Computed values

CAM-B3LYP gives monoclinic Al$_{2}$SeSCl$_{2}$ (Pm, monoclinic) a computed band-gap energy of 7.68 eV.

HSE06 predicts that hexagonal RbClF$_{2}$ (P6$_{3}$/mmc, hexagonal) has a computed band-gap energy of 5.31 eV.

HSE06 predicts that orthorhombic Cs$_{3}$TaS$_{4}$ (Pnma, orthorhombic) has a computed band-gap energy of 3.93 eV.

r²SCAN+rVV10 gives monoclinic tin(II) monofluorophosphate (SnPO$_{3}$F) (P2$_{1}$/c, monoclinic) a computed band-gap energy of 3.68 eV.

HSE06 predicts that PuNaBr4 (C2/m) has a computed band-gap energy of 3.41 eV.

HSE06 predicts that triclinic RbAg$_{2}$MnCl$_{8}$ (P-1, triclinic) has a computed band-gap energy of 1.41 eV.

DD-r²SCANH predicts that ferroelectric LiTaO3 (R3c) (+3% biaxial strain in the (0001) plane) has a computed band-gap energy of 5.81 eV. When unstrained LiTaO3 (R3c) is measured, the band gap is 4.7 eV.

r2SCAN predicts that VTlH (P21/m) has a computed band-gap energy of 0.00 eV.

HSEsol+SOC gives cubic Ti$_{3}$W (Pm-3n, cubic) a computed band-gap energy of 0.00 eV.

r²SCAN+U predicts that trigonal TlW$_{2}$MoO$_{8}$ (P-3m1, trigonal) has a computed band-gap energy of 3.04 eV.

AM05 predicts that cubic scandium niobate (ScNbO$_{4}$) (F-43m, cubic) (constrained to the AlNbO$_{4}$ lattice) has a computed band-gap energy of 5.06 eV. Experiment gives unstrained ScNbO4 (monoclinic wolframite-type, P2/c) a band gap of 4.8 eV (powder, UV-vis diffuse reflectance).

HSE06 predicts that trigonal RbPuMo$_{2}$O$_{8}$ (P-3m1, trigonal) has a computed band-gap energy of 2.55 eV.

HSE06 gives orthorhombic Y$_{3}$C (Immm, orthorhombic) a computed band-gap energy of 0.00 eV.

HSE06 predicts that monoclinic TlLaSiSe$_{4}$ (P2$_{1}$, monoclinic) has a computed band-gap energy of 2.77 eV.

HSE06 predicts that CaZnIrO5 (C2/c) has a computed band-gap energy of 1.43 eV.

HSE06 gives rhombohedral CuFeO$_{3}$ (R-3, rhombohedral) a computed band-gap energy of 1.52 eV.